Simulation summary

## ZrTi$_3$Mn$_6$Cu$_2$ intermetallic [P3m1]
r²SCAN results
E$_f$: -0.12 eV/atom

## In5Al2P4As3 [R3m]
GGA-PBEsol results
bulk modulus K: 66 GPa

## YTaPt6 [P4/mmm]
r²SCAN results
mean Y Bader volume: 12.2 Å³
mean Ta Bader volume: 11.7 Å³
mean Pt Bader volume: 17.9 Å³

## Zr2FeN [P63/mmc]
r²SCAN results
mass per unit volume: 6.90 g/cm³
formation energy with respect to competing phases: 290 meV atom⁻¹
cohesive energy (E$_{coh}$): 6.00 eV/atom
DOS at the Fermi level: 0.41 per eV per atom

## 1T-zirconium(IV) telluride [P-3m1], electron transport
HSE06 + spin-orbit coupling results
absolute Seebeck coefficient S(T = 300 K) at doping level N = 1e+18 cm⁻³: -16 μV K⁻¹
absolute Seebeck coefficient S(T = 300 K) at doping level N = 1e+19 cm⁻³: -16 μV K⁻¹
absolute Seebeck coefficient S(T = 300 K) at doping level N = 1e+20 cm⁻³: -18 μV K⁻¹
absolute Seebeck coefficient S(T = 300 K) at doping level N = 1e+21 cm⁻³: -27 μV K⁻¹

## Li$_2$Be$_2$O$_3$ (lithium beryllium oxide) [P4$_3$2$_1$2]
r²SCAN results
mass per unit volume: 2.53 g/cm³
formation energy with respect to competing phases: 9 meV atom⁻¹
cohesive energy (E$_{coh}$): 5.28 eV/atom

## AsNO [Cc], on the lattice of PNO
G0W0+BSE results
E$_b$ (lowest direct exciton): 0.552 eV
lowest bright exciton energy: 5.181 eV
refractive index at 589 nm including excitonic effects: 2.057

## Al$_2$WN$_3$ (aluminum tungsten nitride) [P3m1]
r²SCAN results
bandwidth of hyperbolic dispersion: 0.15 eV
C*: 6
lightness index L*: 58
a*: 0.00
b*: -6
minimum ħω_p over polarizations: 0.04 eV

## Fm-3m PrH2(111) on R3c Ag3AsS3(11-20)
r2SCAN+rVV10 results
d$_{min}$ (film–substrate): 2.76 Å
interface dipole: -1.69 eV

## Ta2NbGeSi5 [C2]
PET-OMat-S (machine-learned potential) results
lowest optical phonon frequency at Γ (imaginary shown as negative): 108.6 1/cm

## SnPb$_5$S$_5$Se [Pm]
HSE results
remark: doubtful: the cell may not be fully relaxed
calculated minimum direct energy gap: 0.481 eV

## TaNbNi6 [P4/mmm], (111) surface, no spin
r²SCAN results
vacuum work function: 4.43 eV

## amorphous La56Ba44 oxide
r2SCAN with HSE06's shift results
remark: a learned potential made the glass
calculated E$_{Tauc}$: 4.238 eV
n at 633 nm: 2.004

## C$_7$H$_5$Cl$_2$FN$_2$O$_3$ [P-1]
r2SCAN+rVV10 results
bulk/shear modulus ratio: 2.11
speed of sound (longitudinal): 3.59 km s⁻¹
S-wave velocity V$_S$: 1.93 km s⁻¹
mean sound velocity v$_m$: 2.16 km s⁻¹
T$_D$: 290 K
minimum lattice thermal conductivity κ$_{min}$: 0.84 W/m-K

## HfAuGa intermetallic [F-43m]
r²SCAN results
E$_f$: -0.57 eV/atom

## SrCa$_{19}$ intermetallic [P4/mmm]
r²SCAN results
mean Sr Bader volume: 32.1 Å³
mean Ca Bader volume: 44.1 Å³

## gold monocyanide [P6mm]
r2SCAN+rVV10 results
ω$_{max}$: 2290 1/cm
highest longitudinal-optic mode frequency at the Brillouin zone centre: 2290 1/cm
mean vibrational frequency: 484 1/cm
equivalent Debye temperature for the first phonon frequency moment: 929 K
largest phonon band gap: 1606 1/cm
E$_{ZPE}$: 90.1 meV atom⁻¹

## MgCd intermetallic [Cmmm]
r²SCAN results
average volume per atom: 20.9 A^3/atom
experiment: MgCd (Pmma): volume = 21.31 Å³/atom (diffraction)

## Na$_3$AcS$_3$ (sodium actinium sulfide) [R-3]
HSE results
calculated bandgap: 4.00 eV

## HfPS [P4/nmm]
GGA-PBEsol results
DOS within ~0.2 eV of E$_F$: 0.285 states/eV per atom
G$_{VRH}$: 60.94 GPa
Young's modulus (Voigt–Reuss–Hill average): 159.0 GPa
elastic tensor component C$_{11}$: 189.1 GPa
elastic tensor component C$_{12}$: 109.5 GPa
elastic tensor component C$_{13}$: 103.2 GPa

## (0001)-oriented molybdenum hemicarbide surface [P-31m], terminated by C over 3 Mo and, on the other side, terminated by 3 Mo over 2 C
r²SCAN results
avg. surface energy γ$_s$: 3.04 J/m^2
mean tensile surface stress averaged over in-plane directions: 1.0 N/m

## Zn$_2$Ba$_2$Sb$_2$O [P6$_3$/mmc]
r2SCAN + spin-orbit coupling results
remark: The undoped crystal's own electrons and holes change the coefficient by 10 μV/K or more up to 10¹⁹ per cm³ at 900 K, and the second set's often at heavier doping and lower temperature too. Those values hang on the gap, and on giving electrons and holes the same relaxation time. r2SCAN usually makes a gap too narrow. HSE06 gives these bands a gap of 0.85 eV
σ$_{aa}$/τ at zero doping and T = 600 K: 0.013 ×10¹⁸ per Ω m s
σ$_{aa}$/τ at zero doping and T = 900 K: 0.19 ×10¹⁸ per Ω m s

## Cl6GeK2Zn [R3, #146]
PET-OMAD-S (machine-learned potential) results
lowest optical phonon frequency at Γ (imaginary shown as negative): 38.39 1/cm

## AgSc$_5$Se$_8$ (silver scandium selenide) [F-43m], at 600 K
r2SCAN+rVV10 results
cubic anharmonicity of the forces at classical thermal amplitudes as a percentage of the harmonic term: 30
four-phonon scattering as a percentage of all scattering of heat-carrying phonons: 18
off-diagonal contribution to lattice thermal conductivity in percent: 20